Cd1 Ge2 O4 Zn1 [Cmmm] by DFT-PBEsol -> calculated E_gap 0.0 eV
Ag2 Pd5 Sb1 [I4/mmm] by DFT (r2SCAN) -> ⟨V_Bader⟩(Pd) 16.0 Å^3, ⟨V_Bader⟩(Ag) 16.0 Å^3, ⟨V_Bader⟩(Sb) 16.7 Å^3
Ru1 Y1 Zr1 [Pnma], (112)-oriented surface by DFT-PBEsol -> WF 3.5 eV
Bi1 Rh4 Sb12 [Im-3] by DFT (r2SCAN) -> 5s orbital population per Sb atom (occupied states) 1.7, E_F-referenced center of mass of the occupied Sb 5s partial DOS -9.43 eV, 5p orbital population per Sb atom (occupied states) 3.2, E_F-referenced center of mass of the occupied Sb 5p partial DOS -3.23 eV
CsLiBaBr4 [P21/m] by r²SCAN+rVV10 -> hole effective mass along the b axis 0.47 mₑ, effective hole mass along a direction 20° from the a axis 14 mₑ, [101] hole mass 19 mₑ
rock-salt lanthanum monoantimonide by PET-OMat-S (machine-learned potential) -> atomic volume 35 Å^3/atom [expt.: volume 33.93 Å³/atom (diffraction)]
MgTi2CoIr2Ga2 [P-4m2] by DFT (r2SCAN) -> net magnetization 0.0 μ_B/atom
B2 Ga1 Mg2 Rh5 [P4/mbm] by DFT (r2SCAN) -> mean imaginary part of the interband dielectric function from 800 to 2500 nm 31